First-principles data

Compound, Space group, Case, Functional, Remark, Result, lab value
lanarkite (Pb2O(SO4)), -, -, r²SCAN, -, calculated smallest valence-to-conduction band separation at the same k-point 3.71 eV, -
zinc-blende CdTe, F-43m, Cl substituting for Te paired with a H interstitial (Cl(Te)–H(i)), r²SCAN, -, E_bind (positive means attraction) for Cl(Te)• + H(i)• ⇌ (Cl(Te)-H(i))•• -0.33 eV; E_bind (positive means attraction) for Cl(Te)• + H(i)′ ⇌ (Cl(Te)-H(i))× 1.14 eV, -
MoCuZn, P4mm, -, HSE06, -, formation energy per atom 0.17 eV/atom, -
BaCu2Sb4, Fddd, 121Sb Mössbauer spectrum, r2SCAN+rVV10, -, "δ_IS (Sb, rel. to InSb) -0.34 mm/s; Sb Mössbauer quadrupole coupling constant e²qQ 14.02 mm/s; EFG V_zz (Sb) -32.0 ×10²¹ V/m²; EFG asymmetry parameter η at the Sb site 0.80", -
ScAs3Se6, R3m, -, GW (G₀W₀@PBEsol), -, calculated VBM–CBM gap 0.94 eV, -
Tl3TbAs2O6, P-3m1, -, r²SCAN, -, nearest-neighbour bond length d(As–O) 1.77 Å; nearest-neighbour bond length d(Tb–O) 2.27 Å; nearest-neighbour bond length d(Tl–O) 2.98 Å, -
CsGeI3, R3m, on the r2SCAN+rVV10 structure, mTASK, -, calculated VBM–CBM gap 1.08 eV, band gap 1.6 eV
Ge25As24S51 glass, -, -, a learned potential, -, ρ 3.197 g cm⁻³; atom density 36.68 atoms/nm³; average coordination 2.73, -
Ag5O2(PO4)2, P-1, -, r²SCAN, -, shear elastic modulus 22.8 GPa; modulus of elasticity 60.6 GPa; Poisson's ratio σ 0.33; mass density 5.51 g cm⁻³; bulk modulus B 41.9 GPa; universal anisotropy index A^U 6.0, -
MnTi3O8, P-4m2, -, r²SCAN, -, mean atomic volume 11.1 Å^3/atom, -
Hf2PSe2, R-3m, -, optB88-vdW, without LO-TO splitting, top zone-centre optical mode 364 cm-1, -
AuAsS, Pca21, -, r2SCAN+rVV10, -, high-frequency edge of the phonon DOS 370 cm-1; frequency of the uppermost LO branch as q → 0 367 cm-1; average phonon wavenumber 184 cm-1; equivalent Debye temperature for the first phonon frequency moment 353 K; widest phononic band gap 42 cm-1; ZPE 34.3 meV atom⁻¹, -
Ca2LaNi4Ga2, C2/m, -, r²SCAN, -, "absorption cross section per particle volume (C_abs/V) for a small sphere immersed in water, 400 to 700 nm 21 μm²/μm³; absorption cross section per particle volume (C_abs/V) for a small sphere immersed in water, 700 to 1350 nm 6.2 μm²/μm³", -
B0.927Ga0.073As, F-43m, random alloy, HSE06, -, calculated electronic band gap E_g with SOC included 1.67 eV; calculated bandgap bowing coefficient b 1.42 eV; band gap bowing with SOC 1.51 eV, -
Ca3Ni2O6, I4/mmm, -, r²SCAN, -, T_N 186 K; mean-field ordering temperature 226 K; magnon bandwidth 169 meV; maximum magnon velocity v_max 26 km/s; magnon velocity (minimum) 20 km/s, -
β-Si3N4, P63/m, P on Si's site next to Ti on Si's site, r²SCAN, some electrons of P_Si–Ti_Si(-4) may be the host's own; P_Si–Ti_Si(-4) may not be converged; some electrons of P_Si(-3) may be the host's own, E_bind (positive means attraction) for P(Si)′′′ + Ti(Si)′ ⇌ (P(Si)-Ti(Si))′′′′ -0.76 eV, -